Computed values

With HSE06, we obtain for the (010) surface of orthorhombic MnHfSb2O8 [Cmmm] (terminated by 2 O over MnHfSb2O4, from the bulk band edges) a surface ionization energy of 7.1 eV.

With LDA, we obtain for monoclinic CsInBr2 [C2/c] (remark: doubtful: it relaxed to a cell whose proportions differ from the given one's by over 8%) a computed smallest direct gap of 1.786 eV.

Calculations on a F_O center in monoclinic CaB5O8(OH)·H2O [P2_1/c] (Wyck. 4e, frac. coords [0.21, 0.07, 0.07]) with r2SCAN+rVV10 with HSE06 band edges yield a transition level above valence band (+1/-1) of 3.81 eV and a transition level below conduction band (+1/-1) of 3.52 eV.

With r2SCAN, we obtain for alpha-NaVO3 [C2/c] a field gradient Vzz (V) of -3.49 ×10²¹ V/m², a field gradient's asymmetry (V) of 0.58, a quadrupole coupling size (V) of 4.39 MHz and a highest NQR line (V) of 0.907 MHz.

Calculations on Ti3BiTe [P4/nmm] with r2SCAN yield a bulk modulus of 36 GPa.

Calculations on monoclinic La2CoHfO6 [P2_1/c] with r2SCAN+U+rVV10 yield a bulk modulus of 164 GPa.

With r2SCAN, we obtain for tetragonal Ba3Ru2O7 [I4/mmm] a states at the Fermi level of 0.17 per eV per atom.

With r2SCAN+rVV10, we obtain for cubic Eu3InO [Pm-3m] a unscreened plasma energy of free electrons of 2.67 eV, a lowest plasmon of 8.72 eV, a sunlight absorbed by an opaque piece of 54 %, a daylight through a 10 nm film of 33 % and a mean interband ε2 from 800 to 2500 nm of 15.

With optB88-vdW, we obtain for CsKCu2C4 [P4/mmm] (+1.5% biaxial strain in the (001) plane, other dimensions held) a computed smallest direct gap of 2.083 eV.

Calculations on the (101) surface of weberite-type La3TaO7 (terminated by a half layer of O over O and O, from the bulk band edges) with r2SCAN yield a surface electron affinity of 2.0 eV.

With r2SCAN+rVV10, we obtain for monoclinic C8H12Cl2CuN6 [P2_1/c] a bulk over shear modulus of 2.15, a longitudinal sound speed of 3.82 km/s, a transverse sound speed of 2.05 km/s, a mean sound speed of 2.29 km/s, a Debye temperature of 310 K and a minimum lattice thermal conductivity of 0.92 W/(m K).

When PdPtF6 (R-3) is measured, the volume is 13.11 Å³/atom (diffraction). Calculations on rhombohedral PdPtF6 [R-3] with r2SCAN yield a volume of 13 Å³/atom.